When monoclinic La₁₂Pt₅Ru₂ (C2/m, #12) is calculated with r²SCAN, the cohesive energy with SOC is 5.17 eV atom⁻¹.

When orthorhombic Cs₂F₆V (Cmcm, #63) is calculated with r²SCAN+U, the energy above the convex hull is 0.0 meV per atom and the mass density is 4.35 g cm⁻³.

When Au2InSn (Pmmn) is calculated with r²SCAN, the unscreened free-electron (Drude) plasma energy is 6.36 eV, the lowest bare plasma energy over all polarisations is 5.83 eV, the first (lowest) plasmon energy is 10.01 eV, the plasmonic quality factor −ε1/ε2 at 633 nm is 0.88, the solar absorptance αs (opaque) is 23 % and the light transmittance τv of a 10 nm layer is 17 %.

We ran r²SCAN on tetragonal FORu (P4₁2₁2, #92) and found that its shortest Ru–O bond length is 1.91 angstrom and its shortest Ru–F bond length is 2.10 angstrom.

We ran r²SCAN, corrected for spin-orbit coupling on C15 YIr2 (Fd-3m) and found that its enthalpy of formation is -0.88 eV atom⁻¹. As measured, YIr2 (Fd-3m) has a formation enthalpy of -178 kJ/mol (by direct-synthesis calorimetry).

When AgTeO3 (P21/c) is calculated with HSE, the computed band-gap energy is 3.35 eV.

We ran r²SCAN+rVV10 on a sheet of Bi2Sb2S3Te3 and found that its E_vac − E_CBM is 4.87 eV.

We ran r²SCAN+rVV10 on monoclinic Ga₂I₈Na (C2/m, #12) and found that its mean atomic volume is 39.9 Å3/atom.